First-principles data

Experiment gives Li3O4P (Pmn21) a refractive index of 1.557 (at 589 nm, middle principal value, optical mineralogy). According to r²SCAN, Li₃O₄P (space group I-42m, #121) has a lowest zone-centre optic mode frequency (negative when imaginary) of 251.0 1/cm, an average high-frequency dielectric constant of 2.456, an orientationally averaged refractive index in the long-wavelength limit of 1.567 and a birefringence (ne − no) of 0.006.

According to GGA-PBEsol, GaAlAsSb (space group Pmm2) (-1.5% biaxial strain in the (001) plane) has a lowest zone-centre optic mode frequency (negative when imaginary) of 61.40 1/cm, a lattice thermal conductivity (κxx + κyy + κzz)/3 at 300 K of 29.25 W/mK and an average lattice thermal conductivity of the isotopically pure crystal at 300 K of 29.71 W/mK.

At the PET-OMAD-S (machine-learned potential) level, ordered Hf₀.₅Zr₀.₅Ag (space group P4mm, #99) shows a lowest zone-centre optic mode frequency (negative when imaginary) of 116.8 1/cm.

At the r²SCAN level, In₂N₄ScY (space group P4mm, #99) (+2% biaxial strain parallel to (001), zero out-of-plane strain) shows a lowest zone-centre optic mode frequency (negative when imaginary) of -42.74 1/cm.

According to GGA-PBEsol, CdMg₂O₄Zn (space group R-3m, #166) has a lowest zone-centre optic mode frequency (negative when imaginary) of 87.71 1/cm, an average high-frequency dielectric constant of 4.412 and an orientationally averaged refractive index in the long-wavelength limit of 2.100.

According to HSE06, AgLaTe (space group P4/nmm, #129) has a lowest zone-centre optic mode frequency (negative when imaginary) of 39.09 1/cm.

Experimentally, unstrained MgO3Si (enstatite, Pbca) has a thermal conductivity of 4.34 W/(m K) (293 K) and a thermal conductivity of 4.47 W/(m K) (293 K). At the r²SCAN level, akimotoite (MgO₃Si) (space group R-3, #148) (+4.5% axial strain in the [0001] direction) shows a lowest zone-centre optic mode frequency (negative when imaginary) of 255.2 1/cm, a lattice thermal conductivity (κxx + κyy + κzz)/3 at 300 K of 18.39 W/mK, a lattice contribution to the thermal conductivity normal to the c axis at 300 K of 21.45 W/mK, a κL,c(300 K) of 12.27 W/mK and an average lattice thermal conductivity of the isotopically pure crystal at 300 K of 18.67 W/mK.

According to HISS, ScHfMo4 (space group F-43m) (at 10 GPa) has a lowest zone-centre optic mode frequency (negative when imaginary) of 158.2 1/cm.

At the GGA-PBEsol level, Zr2CrAu (space group Fm-3m) (on the lattice of Zr2MoAu) shows a lowest zone-centre optic mode frequency (negative when imaginary) of 118.7 1/cm.

According to r²SCAN, Cu₇Pd (space group Fm-3m, #225) has a lowest zone-centre optic mode frequency (negative when imaginary) of 103.6 1/cm.

At the r²SCAN level, rock-salt SSc (space group Fm-3m, #225) (+1.2% axial strain in the [110] direction) shows a lowest zone-centre optic mode frequency (negative when imaginary) of 309.8 1/cm.

At the r²SCAN level, LiAlTe2 (space group I-42d) shows a lowest zone-centre optic mode frequency (negative when imaginary) of 54.53 1/cm, an average high-frequency dielectric constant of 5.559, an orientationally averaged refractive index in the long-wavelength limit of 2.358 and a birefringence (ne − no) of 0.059.